formula & space group & functional & remark & formation energy from the elements [eV/atom] & measured \\
\hline
Zr2WO4(PO4)2 & Pbcn & r2SCAN meta-GGA & - & -2.90 & - \\
WFeIr2 & Pmmm & r2SCAN meta-GGA & - & -0.23 & - \\
Ca$_2$CuZn & Amm2, no. 38 & r2SCAN meta-GGA & - & -0.18 & - \\
Ta2S5 & P21/m & r²SCAN+rVV10 & - & -1.03 & - \\
Hf$_3$Sn & Cmcm, no. 63 & DFT (PBEsol) & - & -0.29 & - \\
BeCu$_2$GeSe$_4$ & I$\bar{4}$, no. 82 & PET-OMAD-S+D3(BJ) (machine-learned potential) & - & -0.32 & - \\
Sc$_2$SnGeO$_7$ & Cm, no. 8 & MACE-MPA-0 (machine-learned potential) & - & -2.62 & - \\
Ga3B2As4Sb & R3m & r2SCAN meta-GGA & - & 0.00 & - \\
Na$_2$BrCl & R$\bar{3}$m, no. 166 & r2SCAN meta-GGA & - & -1.95 & - \\
K$_3$Zn$_2$F$_7$ & I4/mmm, no. 139 & LAK & doubtful: it includes the strain energy of another functional's geometry & -3.00 & - \\
ErFeC & P4$_2$/mmc, no. 131 & r2SCAN meta-GGA & - & -0.32 & - \\
HfNb$_2$Al$_2$ & P4/mbm, no. 127 & r2SCAN meta-GGA & - & -0.38 & - \\
Pr$_2$Ti$_3$O$_9$ & Pnma, no. 62 & r2SCAN meta-GGA & - & -3.48 & - \\
WMoCr & P4/nmm, no. 129 & HSE06 hybrid DFT & doubtful: it includes the strain energy of another functional's geometry & 0.41 & - \\
La2IrInC & P4/mmm & r2SCAN meta-GGA & - & -0.55 & - \\
Cd$_2$ZnO$_3$ & Imm2, no. 44 & DFT-LDA & doubtful: it includes the strain energy of another functional's geometry & -1.32 & - \\
Na$_6$TaSbS$_8$ & P$\bar{4}$, no. 81 & r²SCAN+rVV10 & - & -1.14 & - \\
TaTiCN & Imm2, no. 44 & LDA+SOC & doubtful: it includes the strain energy of another functional's geometry & -0.89 & - \\
NdPt$_2$ & Fd$\bar{3}$m, no. 227 & DFT-LDA & - & -1.06 & formation enthalpy -293.8 kJ/mol (powder, direct synthesis calorimetry) \\
CdAu$_2$SnSe$_4$ & I$\bar{4}$2m, no. 121 & r²SCAN+rVV10 & - & -0.23 & - \\
Cr$_2$Se$_2$ICl & Pmm2, no. 25 & r²SCAN+rVV10 & - & -0.94 & - \\
Fe(O$_2$)F$_2$ & P$\bar{1}$, no. 2 & r²SCAN+U+rVV10 & - & -1.49 & - \\
LaAgAl$_6$ & P4/mmm, no. 123 & r2SCAN meta-GGA & - & -0.26 & - \\
Sr$_{16}$Bi$_7$PdSc$_7$HfO$_{48}$ & P$\bar{1}$, no. 2 & r²SCANh & - & -2.66 & - \\